Simulation summary

compound & symmetry & case & functional & remark & result & measured \\
\hline
Ta5Cr & P4/mmm & - & r²SCAN & - & minimum optical phonon frequency ω_min at the Γ point (imaginary modes negative) 40.91 cm^-1 & - \\
ZnHg4Se2Te3 & I-4m2 & lattice fixed to that of CdHg4Se2Te3 & HISS & - & computed band gap 0.41 eV & - \\
HfCu4Al & F-43m & - & r²SCAN & - & DOS within ~0.2 eV of E_F 0.436 states/eV per atom; free-carrier plasma energy averaged over all directions 4.019 eV; directionally averaged resistivity–mean free path product 14.15 10⁻¹⁶ Ω m² & - \\
SrBi2Ta2O9 (strontium bismuth tantalum oxide) & I4/mmm & (103) slab, terminated by half a plane of SrO2 over TaO3, from the bulk band edges & HSE06 & - & surface IP 6.47 eV & - \\
Mn3Cr2O8 & C2/m & - & r2SCAN+U & - & single-crystal elastic constant C11 239 GPa; single-crystal elastic constant C12 98.0 GPa; single-crystal elastic constant C13 64.6 GPa; single-crystal elastic constant C22 358 GPa; single-crystal elastic constant C23 90.1 GPa; single-crystal elastic constant C33 210 GPa & - \\
BaSiAs2 & I-42d & evaluated at temperature T = 600 K & r2SCAN+rVV10 & - & median MFP of heat-carrying phonons 5.6 nm; median group velocity of heat-carrying phonons 2.0 km/s; median lifetime of the phonons responsible for heat conduction 3.2 ps & - \\
TaPtGa & F-43m & - & r2SCAN+SOC & The undoped crystal's own electrons and holes change the coefficient by 10 μV/K or more up to 10¹⁸ per cm³ at 900 K, and the second set's often at heavier doping and lower temperature too. Those values hang on the gap, and on giving electrons and holes the same relaxation time. HSE06 gives these bands a gap of 1.49 eV & thermoelectric power of the undoped crystal at 600 K with density-of-states scattering -683 μV K⁻¹; thermoelectric power of the undoped crystal at 900 K with density-of-states scattering -485 μV K⁻¹ & - \\
TiCoPt6 & P4/mmm & - & r²SCAN & - & mass density 17.9 g/cm^3 & - \\
orthorhombic MgSiN2 & Pna21 & +0.75% biaxial strain in the (100) plane & r²SCAN & - & static dielectric constant κ 8.5 & unstrained MgSiN2 (Pna21): static permittivity = 10 (powder) \\
(100) BaSb2F8 surface & C2/m & terminated by F over Sb & r2SCAN+rVV10 & - & occupied surface-state energy relative to the VBM 0.20 eV; azimuthally averaged tensile surface stress 0.6 N/m & - \\
Rb7Cu6O13 & Cmcm & - & r2SCAN+U & - & atomic volume 20.0 Å3/atom & - \\
BaCuScTe2Se & Cmcm & Zr replacing Sc & r2SCAN+rVV10 with HSE06 band edges & further charges may be stable & ZPL position for hole capture by a center of charge 0 0.78 eV; lattice relaxation energy for hole capture by the 0 charge state 0.15 eV; PL band maximum ħω_max for radiative capture of a VBM hole in charge state 0 0.63 eV; full width at half maximum of the emission band at 300 K for hole capture at charge 0 0.21 eV & - \\